Computed values

Within DFT (r2SCAN), Sc3Mg3Pt2Au (P-62m) is found to have a V/N of 19.2 A^3/atom.
Ir3Ga7 (Im-3m) was studied in DFT (r2SCAN), where its d_NN(Ir–Ga) equals 2.53 angstrom.
tetragonal Sc2ZrRh5B2 (No. 127) was studied in DFT (r2SCAN), where its d_NN(Rh–B) equals 2.21 angstrom, its d_NN(Zr–Rh) equals 2.72 angstrom and its d_NN(Sc–B) equals 2.73 angstrom.
Experimentally, C4H12O6P2 (P-1) has a volume of 9.49 Å³/atom (297 K, diffraction). triclinic C4H12O6P2 (No. 2) was studied in r²SCAN+rVV10, where its V/N equals 8.9 A^3/atom.
In the lab, ZnO (P63mc) shows a longitudinal speed of sound of 6.33 km/s and a transverse speed of sound of 3 km/s. In the lab, ZnO (wurtzite, P63mc) shows a Debye temperature of 416 K (calorimetric, low-temperature limit). trigonal zinc oxide (No. 156) was studied in DFT (r2SCAN), where its ratio of bulk to shear moduli (K/G) equals 3.59, its longitudinal sound velocity equals 5.99 km s⁻¹, its transverse sound velocity equals 2.70 km s⁻¹, its v_m equals 3.05 km s⁻¹, its characteristic Debye temperature Θ equals 398 K and its theoretical minimum κ_L equals 1.2 W m⁻¹ K⁻¹.
tetragonal Be3PdTe4 (No. 115) (temperature: 300) was studied in r²SCAN+rVV10, where its lattice thermal conductivity along [001] at 300 K obtained by solving the BTE with r2SCAN force constants equals 5.86 W m⁻¹ K⁻¹.
Within r²SCAN shifted to the HSE06 gap, orthorhombic Be2PN3 (No. 36) is found to have a zero-frequency electronic refractive index of 2.05, an optical permittivity ε_opt of 4.19, an optical constant n at 589 nm of 2.07, a long-wavelength birefringence of 0.038, a birefringence Δn at 589 nm of 0.041 and a constringence of 60.
Within hybrid DFT (HSE06), PrNdO2Cl2 (P4mm) (remark: 4f levels left out) is found to have a calculated minimum direct energy gap of 6.02 eV.
Within r²SCAN+U+rVV10, monoclinic C4H8K2N4NiO10 (No. 14) is found to have a formation energy of -0.83 eV atom⁻¹.
Zr4IrPd (Cmmm) was studied in DFT (r2SCAN) (remark: metallic, and in good metals electrons carry most of the heat), where its ratio of bulk to shear moduli (K/G) equals 2.54, its longitudinal sound velocity equals 4.84 km s⁻¹, its transverse sound velocity equals 2.46 km s⁻¹, its v_m equals 2.75 km s⁻¹, its characteristic Debye temperature Θ equals 304 K and its theoretical minimum κ_L equals 0.75 W m⁻¹ K⁻¹.
amorphous AlSiYON (13.9 at.% Al, 13.2 at.% Si, 11.6 at.% Y, 54.5 at.% O and 6.7 at.% N) was studied in r²SCAN+rVV10 (remark: a learned potential made the glass), where its average Al Born effective charge Z* equals 2.73 e, its average N Born effective charge Z* equals -2.23 e, its average O Born effective charge Z* equals -1.94 e, its average Si Born effective charge Z* equals 3.12 e and its average Y Born effective charge Z* equals 3.61 e.
Within DFT (r2SCAN), the (0001) surface plane of hexagonal Ba5Er2Al2ZrO13 (No. 194) (top layer Al, then 3 O, from the bulk band edges) (remark: 4f levels left out) is found to have a surface electron affinity (EA) of 1.90 eV.
Within r²SCAN+rVV10, orthorhombic CsKLiCl3 (No. 63) is found to have an abs(C_Q) for K of 1.76 MHz, a highest zero-field quadrupole resonance frequency of the K nuclei of 0.939 MHz, a V_zz at the Li nucleus of -0.091 ×10²¹ V/m², a Li-site field-gradient asymmetry parameter of 0.15, an abs(C_Q) for Li of 0.088 MHz and a highest zero-field quadrupole resonance frequency of the Li nuclei of 0.044 MHz.
tetragonal CaCuSi (No. 109) was studied in DFT (r2SCAN), where its product of resistivity and electron mean free path along the least favourable axis equals 16.2 ×10⁻¹⁶ Ω m².
Nb3Se5Cl7 (P21/m) was studied in r²SCAN+rVV10, where its hole effective mass along the b axis equals 1.2 m_e and its hole effective mass along the a axis equals 1.2 m_e.
Within DFT (r2SCAN), amorphous Co–Y–Al–B (68 at.% Co, 19 at.% Y, 7 at.% Al and 6 at.% B) (remark: a learned potential made the glass) is found to have a mass density ρ_m of 6.88 g/cm^3.
Within r²SCAN with HSE06 band edges, a lanthanum atom occupying a calcium lattice site (La_Ca) in orthorhombic Ba2CaF6 (No. 71) (optimal growth conditions for forming the defect) (remark: further charges may be stable) is found to have a formation energy in the +1 charge state with the Fermi level at the valence band maximum of -7.30 eV.
Within r²SCAN+U, trigonal TlAgPuCl6 (No. 163) is found to have an abs(C_Q) for Cl of 11.5 MHz and a highest zero-field quadrupole resonance frequency of the Cl nuclei of 6.30 MHz.
Within hybrid DFT (HSE06), monoclinic BaCaAg2As2 (No. 12) is found to have a calculated bandgap energy of 0.53 eV.
ScNiRhAl (F-43m) was studied in DFT (r2SCAN), where its d_NN(Ni–Al) equals 2.65 angstrom, its d_NN(Sc–Ni) equals 2.65 angstrom and its d_NN(Sc–Rh) equals 2.65 angstrom.
Within DFT (r2SCAN), tetragonal Ba2Pt4AuGe3 (No. 115) is found to have a V/N of 21.3 A^3/atom.
TiNb3B4 (Cm) was studied in hybrid DFT (HSE06), where its wavenumber of the lowest-lying optical phonon at the Brillouin zone centre (negative if imaginary) equals 236.2 cm⁻¹.
Within r²SCAN+rVV10 with HSE06 band edges, the Sn-terminated SrSnO3 (010)–Ru (0001) interface is found to have a φ_Bn of 0.85 eV.
Within DFT (r2SCAN), Mo on c-BN(110) is found to have an interfacial energy σ of 3.44 J/m2.
The (112) surface of LaAu3In4 (P4/mmm) (ending in Au over 2 In) was studied in DFT (r2SCAN), where its half the trace of the surface stress tensor (tensile positive) equals 1.3 N/m.
Within r²SCAN with HSE06 band edges, a titanium atom occupying a tantalum lattice site (Ti_Ta) in monoclinic rubidium tantalate (No. 12) (Wyck. 4h, x/a = 0, y/b = 0.19, z/c = 0.5) is found to have an emission FWHM at 300 K for electron capture in charge state 0 of 0.78 eV.
orthorhombic SrAu2P4 (No. 70) was studied in DFT (r2SCAN), where its stiffness matrix element C11 equals 101 GPa, its stiffness matrix element C12 equals 71.1 GPa, its stiffness matrix element C13 equals 38.3 GPa, its stiffness matrix element C22 equals 76.0 GPa, its stiffness matrix element C23 equals 22.1 GPa and its stiffness matrix element C33 equals 55.5 GPa.
Within DFT (r2SCAN), monoclinic Tl2FePu3O12 (No. 12) is found to have an effective DOS N_v (T = 300 K) of 3.4e+20 cm⁻³, a VB1–VB2 splitting in the spin channel of the VBM of 0.07 eV and an absolute energy difference between the majority- and minority-spin VBMs of 0.53 eV.
tetragonal BaGa2Se4 (No. 97) was studied in r²SCAN+rVV10 and r²SCAN, where its frequency of the strongest Raman-active phonon equals 205 cm⁻¹, its percent area of the most intense Raman band equals 51, its absolute Raman efficiency of the dominant peak equals 2700 ×10⁻⁹ per cm per sr, its Raman scattering efficiency dS/dΩ summed over all modes equals 5200 ×10⁻⁹ per cm per sr and its orientationally averaged clamped-ion permittivity equals 5.56.
Within r²SCAN+rVV10, amorphous hafnium silicon aluminum oxide (Si/(Hf+Si+Al) = 0.33, Al/(Hf+Si+Al) = 0.13) (remark: a learned potential made the glass) is found to have a harmonic specific heat at 500 K of 0.443 kJ/(kg K) and a harmonic specific heat at 600 K of 0.463 kJ/(kg K).
orthorhombic Gd2YPt2CuIn3 (No. 38) was studied in DFT (r2SCAN), where its density of states at the Fermi energy equals 0.56 per eV per atom.
Within hybrid DFT (HSE06), monoclinic Tl2ZrW3O12 (No. 5) is found to have a calculated minimum direct energy gap of 4.39 eV, a calculated band-gap energy (incl. SOC) of 4.28 eV and a calculated direct band gap with SOC of 4.34 eV.